Simulation summary

TASK gives Zn2NBr in Pna21 a computed difference between the minimum direct gap and the fundamental gap with the TASK functional of 0.00 eV.

rev-vdW-DF2 predicts that B2PSb in R3m (+1% biaxial strain in the (0001) plane) has a lowest zone-centre optic mode frequency (negative when imaginary) of 149.7 cm^-1.

DD-RSH-CAM, with the vacuum from r²SCAN+rVV10 gives the (01-12) surface of ZnNiF6 in R-3 a surface DD-RSH-CAM ionization potential of 13.50 eV and a surface electron affinity χ calculated with DD-RSH-CAM of 7.24 eV.

PET-OMAD-S (machine-learned potential) gives L12 ZrIr3 in Pm-3m, #221 (remark: without LO-TO splitting) a highest-frequency Γ mode without LO–TO splitting of 209 cm^-1.

rSCAN predicts that CsCl-type CaPd in Pm-3m (remark: doubtful: it includes the strain energy of another functional's geometry) has a ΔH_f of -0.6 eV/atom.

r²SCAN+rVV10 gives LiScSe2 in Cmmm, #65 a ρ of 4.28 g/cm^3, an energy above the lowest-energy combination of other phases of 16 meV atom⁻¹ and a cohesive energy of 4.63 eV/atom.

PBE predicts that Cs2AgTaS4 in Fddd, #70 has a ρ of 4.10 g/cm^3 and a cohesive energy of 4.15 eV/atom.

PBE predicts that Y3H4Cl2 in P-3m1, #164 has a net spin moment of 0.0 μB/atom.

LAK predicts that ScYGaN3 in P3m1, #156 (at the lattice parameters of ScInGaN3) has a computed E_g of 1.3 eV.

r²SCAN+U predicts that CoMnFe4O8 in C2/m, #12 has a ρ of 5.13 g/cm^3 and an energy above the lowest-energy combination of other phases of 15 meV atom⁻¹. Experiment gives Mn0.5Co0.5Fe2O4 (alloy, spinel, Fd-3m) a density of 5.18 g/cm³ (powder, X-ray density, ball milled from metal oxides, minor impurity phase, X-ray diffraction).

PET-OMAD-S (machine-learned potential) predicts that NbP in I4_1md, #109 (pressurized to 3 GPa) (remark: without LO-TO splitting) has a highest-frequency Γ mode without LO–TO splitting of 386 cm^-1. Measurements on NbP (I41md) at ambient pressure find a highest zone-centre phonon of 391 cm⁻¹ (single crystal, Raman at room temperature).

r²SCAN+rVV10 predicts that MgCoTe2 in I-42d has a net spin moment of 0.0 μB/atom.

PBEsol gives MgZn2SSe2 in I-4m2, #119 an average electron effective mass of 0.15 mₑ.

PBEsol predicts that B1 ZrC (biaxially strained by +0.75% in the (001) plane) has a resistivity ρ at 300 K of 17 μΩ cm. When unstrained ZrC (Fm-3m) is measured, the resistivity is 63 μΩ cm (298 K).

r2SCAN gives FeBeSi in Fdd2, #43 a ρ of 5.38 g/cm^3 and a cohesive energy of 4.65 eV/atom. In experiments on FeBeSi (Γ), the density is 5.13 g/cm³.

HSE06 with spin-orbit coupling gives Ra2SbTe2F3 in Aem2, #39 an E_g (HSE06+SOC) of 0.57 eV, a spin splitting at the top of the valence band with the HSE06 hybrid functional of 111 meV, a HSE06 spin-splitting energy ΔE at the CBM of 122 meV, a valley splitting at the valence band maximum (HSE06) of 111 meV and an E_g^dir − E_g (HSE06+SOC) of 0.00 eV.

PBEsol gives cubic BP (pressurized to 5 GPa) an a of 4.476 angstrom, a ρ of 3.095 g/cm^3, an average nearest-neighbor distance of 1.938 angstrom, a minimum first-shell distance around P of 1.938 angstrom, a longest center-to-vertex distance in the P coordination polyhedron of 1.938 angstrom and a change in cell volume of -2.757 %. Experiment gives BP (cubic, F-43m) at ambient pressure a density of 2.97 g/cm³ (theoretical density). Experiment gives BP (zinc blende, F-43m) at ambient pressure a = 4.538 Å (single crystal, 100 K, single-crystal XRD).

PBE gives RbI in I4/mmm a net spin moment of 0.0 μB/atom.

r2SCAN predicts that Ba2SiO4 in P-3m1 has a ρ of 5.09 g/cm^3, an energy above the lowest-energy combination of other phases of 99 meV atom⁻¹ and a cohesive energy of 6.04 eV/atom. Experiment gives Ba2SiO4 (Pnma) a density of 5.48 g/cm³ (Eu2+-activated phosphor).

r2SCAN predicts that BaCaFe4O8 in P-31m, #162 has a computed minimum direct band gap of 2.79 eV.

WC predicts that AlSb (pressurized to 1 GPa) has an atomic volume of 29 A^3/atom. Experiment gives AlSb (F-43m) at ambient pressure a volume of 28.86 Å³/atom (diffraction).

HSE06 predicts that Pb2HgBr6 in C2/m, #12 has a computed minimum direct band gap of 3.21 eV.

r2SCAN predicts that Sr2PdWO6 in P2_1/c, #14 has a net spin moment of 0.0 μB/atom.

r²SCAN+rVV10 gives K2AuAs in P-3m1 a net spin moment of 0.0 μB/atom.

r2SCAN predicts that KZn4P3 in R-3m, #166 has an electronic part of the relative permittivity (ε_el) of 9.11, a frequency of the lowest Γ-point optical mode of 50 cm^-1, a frequency of the highest optical mode at the Γ point (LO–TO splitting included) of 350 cm^-1 and a mean polar phonon frequency of 82 cm^-1.

PET-OMat-S+D3(BJ) (machine-learned potential) predicts that LiBGeSe4 in I-4, #82 has a Hill-averaged shear modulus G_H of 16.37 GPa, a Hill Young's modulus E_H of 42.60 GPa, a C11 of 58.39 GPa, a C12 of 12.04 GPa, a C13 of 33.74 GPa and a C33 of 50.55 GPa.

r²SCAN+rVV10 gives Ba4Cd21Te5 in P321, #150 a ΔH_f of -0.6 eV/atom.

PBEsol predicts that HgBe2S3 in P3m1, #156 (remark: doubtful) has an orientationally averaged electronic relative permittivity ε_r,∞ of 6.867 and a mean long-wavelength refractive index of 2.620.

LDA gives SnMo3SeTe7 in P3m1, #156 a DOS within ~0.4 eV of E_F of 0.270 states/eV per atom.

r2SCAN gives BaPtGe3 in I4mm, #107 a ΔH_f of -0.7 eV/atom.

r2SCAN predicts that MgPtF6 in R-3, #148 has an electron Fröhlich coupling constant α of 5.57, a hole Fröhlich coupling constant α of 5.55, an average LO phonon energy of 64 meV, an optical dielectric constant entering the Fröhlich polaron model of 2.56 and a static dielectric constant ε_0 in the Fröhlich polaron model of 4.5.

rev-vdW-DF2 gives a two-dimensional crystal of graphite (C) in P6_3/mmc, #194 (thickness of 4 layers) a cleaving energy of 0.4 J/m^2.